First-principles data

Q: What does r²SCAN+D4 give for In6N3P2As (Pmm2, orthorhombic) (remark: doubtful: it includes the strain energy of another functional's geometry)?
A: The heat of formation is 0.11 eV/atom.

Task: estimate the AM05 result for MnCuPtAu (Pmmm) (remark: doubtful: it includes the strain energy of another functional's geometry).
Answer: heat of formation -0.14 eV/atom

Q: What does r²SCAN give for beta-MoB?
A: The heat of formation is -0.51 eV/atom.
As measured, MoB (phase not stated) has a formation enthalpy of -88 kJ/mol.

Q: What does PET-OMat-S (machine-learned potential) give for ZrTiCu4In2 (P4/mmm)?
A: The heat of formation is -0.17 eV/atom.

Task: estimate the r²SCAN result for Ni2CuAl (P4/mmm).
Answer: heat of formation -0.39 eV/atom
In experiments on Ni2CuAl (alloy, Pm-3m), the formation enthalpy is -155.6 kJ/mol (high-temperature direct reaction calorimetry).

Task: estimate the r²SCAN result for Zr5Cu3 (P4/mmm, tetragonal).
Answer: heat of formation -0.12 eV/atom

Task: estimate the r²SCAN result for Mg3ZnSe4 (P4/mmm).
Answer: heat of formation -1.22 eV/atom

Task: estimate the r²SCAN result for Nb2Cr2C3 (Cmcm, orthorhombic).
Answer: heat of formation -0.19 eV/atom

Q: What does r²SCAN+U+rVV10 give for CoWO4(CO2) (C2/m, monoclinic)?
A: The heat of formation is -1.48 eV/atom.

Task: estimate the r²SCAN+U result for La2TiO5 (P2_1/c, monoclinic).
Answer: heat of formation -3.70 eV/atom

Q: What does r²SCAN+rVV10 give for AgTe (Pnma, orthorhombic)?
A: The heat of formation is -0.05 eV/atom.

Task: estimate the vdW-DF-C09 result for ZnC2N2S2 (C2/m) (remark: doubtful: it includes the strain energy of another functional's geometry).
Answer: heat of formation 0.06 eV/atom

Task: estimate the PET-OMat (a learned potential that was trained on PBE), at its own relaxed structure and not DFT's result for D022 TaPd3 (I4/mmm, tetragonal).
Answer: heat of formation -0.48 eV/atom
Measurements on it find a formation enthalpy of -144.4 kJ/mol (direct synthesis calorimetry at 1473 K).

Q: What does r²SCAN+rVV10 give for orthorhombic Ta2NiSe5?
A: The heat of formation is -0.83 eV/atom.

Q: What does AM05 give for Hg4Zn4Se7Te (P3m1) (remark: doubtful: it includes the strain energy of another functional's geometry)?
A: The heat of formation is -0.39 eV/atom.

Q: What does r²SCAN give for Pd4Ga3Ge (R3)?
A: The heat of formation is -0.58 eV/atom.